DFT-r2SCAN predicts that MgPb (P-6m2) has a mean atomic volume of 26.4 Å3/atom. PBEsol+DMFT at 600 K with a fixed double counting, paramagnetic gives CaGe$_4$Rh$_4$Y (P4/mmm) a DMFT-calculated electronic gap of the paramagnet of 0.0 eV, a m*/m$_{DFT}$ from DMFT of 1.1, a Sommerfeld constant per formula unit calculated within DMFT of 10.3 mJ/(mol K²), a maximum DMFT instantaneous local moment √⟨m_z²⟩ of 1.17 μ_B and a maximum persistent local moment μ$_{loc}$ (one Cartesian component, paramagnetic DMFT) of 0.0 μ_B. DFT-PBE predicts that face-centered cubic Al ((001) biaxial strain, ε = +1.5%) has a ρλ figure of merit for basal-plane transport of 4.998 10⁻¹⁶ Ω m² and a ρλ along the c-axis of 5.191 10⁻¹⁶ Ω m². DFT-PBEsol predicts that Li$_2$N$_2$Zr (P-3m1) has a minimum optical phonon frequency ω$_{min}$ at the Γ point (imaginary modes negative) of 213.0 cm-1, a direction-averaged lattice contribution to the thermal conductivity at 300 K of 13.43 W m⁻¹ K⁻¹, an in-plane (⊥ c) lattice thermal conductivity at 300 K of 16.45 W m⁻¹ K⁻¹, a c-axis component of the lattice thermal conductivity tensor at 300 K of 7.409 W m⁻¹ K⁻¹ and an average κ$_L$ at 300 K (isotopically pure) of 13.79 W m⁻¹ K⁻¹. DFT-PBEsol predicts that Ac$_2$CuRbSe$_3$Te (Cmcm) has a minimum PBEsol frequency across phonons at cell-doubling wavevectors and optical phonons at the Brillouin-zone center of 10 cm-1. PBE+D3(BJ) predicts that a neutral Cu interstitial in Ga4Se3S (P3m1) (32-atom cell) has a maximum change in position of a host atom of 0.342 Å. DFT (LDA) predicts that AlB$_2$N$_2$P (I-4m2) has an electron effective mass m* of 0.33 m0. GW (G₀W₀@PBE) gives CuAu-ordered Ga2AsP (P-4m2) a theoretical E$_{gap}$ of 1.57 eV. In experiments on Ga2AsP (alloy, F-43m), the band gap is 2.0 eV (300 K). optB86b-vdW predicts that Nb2Se (I4/mmm) has a mass per unit volume of 7.21 g/cm³ and a Fermi-level density of states of 0.841 per eV per atom. DFT-r2SCAN gives scheelite-type BiF$_4$Li a mass per unit volume of 6.23 g/cm³, an energy relative to the most stable decomposition products of -1 meV/atom and a cohesive energy of 4.01 eV atom⁻¹. DFT-r2SCAN predicts that CsO$_3$Ta (R3m) (remark: without LO-TO splitting) has an ω$_{max}$(Γ) of 605 cm-1. DFT-r2SCAN gives Ge$_2$STe (R-3m) a mass per unit volume of 5.517 g/cm³, a mean nearest-neighbor separation of 2.797 Å, a unit-cell edge length a of 4.030 Å, a unit-cell edge length c of 19.57 Å and a mean bond length between the Ge site and its 6 nearest neighbours of 2.845 Å. DFT-r2SCAN predicts that Co$_2$ScZn$_3$ (Cmmm) has a maximum local magnetic moment of 1.55 μ_B, a volume magnetization μ$_{0M}$ of 0.00 T, an absolute DOS spin polarization at E$_F$ of 0.0 % and an energy by which FM order is favored over the best competing order of -18 meV per magnetic atom. GLLB-SC gives Cl$_6$PdPt$_2$ (C2/m) a theoretical offset of the lowest direct bandgap above the fundamental bandgap with the GLLB-SC functional of 0.24 eV. DFT-PBEsol predicts that neutral Li$_{i}$ in Ge$_3$SiSn$_4$ (P3m1) (32 atoms/cell) has a maximum change in position of a host atom of 0.111 Å. PET-OMat-S (machine-learned potential) predicts that N$_2$SiZn (P3m1) has a bulk modulus B$_0$ of 162 GPa. DFT-PBE gives face-centered cubic Pd a near-Fermi-level density of states (DOS, window half-width ≈ 0.2 eV) of 2.248 states/eV per atom and a Fermi-surface average of v$_F$ of 2.766 10⁵ m/s. r2SCAN+U gives olivine AsFeLiO$_4$ a heat of formation of -1.79 eV atom⁻¹. DFT-PBE gives TaZr2C2N (P3m1) (on the lattice of HfZr2C2N) a near-Fermi-level density of states (DOS, window half-width ≈ 0.2 eV) of 0.305 states/eV per atom. DFT-PBE gives Au$_2$GdIn (Fm-3m) a shear modulus of 19.7 GPa and an E of 55 GPa. DFT-r2SCAN gives CuSe$_2$Y (P3m1) an ε$_∞$ (r2SCAN) of 8.66. r2SCAN+U gives Ba$_2$FeO$_6$Ti (Pmmm) a mass per unit volume of 6.22 g/cm³, an energy relative to the most stable decomposition products of 40 meV/atom and a Fermi-level density of states of 0.06 per eV per atom. PET-MAD-S 1.6+D3(BJ) (machine-learned potential) gives beta-CSi a direction-averaged lattice contribution to the thermal conductivity at 300 K of 490.8 W m⁻¹ K⁻¹ and an average κ$_L$ at 300 K (isotopically pure) of 560.8 W m⁻¹ K⁻¹. Experiment gives it a thermal conductivity of 490 W/(m K) (β (3C), single crystal, 300 K). DFT-PBEsol predicts that Ti3InN4 (Pm-3m) (remark: doubtful: it includes the strain energy of another functional's geometry) has a heat of formation of -1.37 eV atom⁻¹.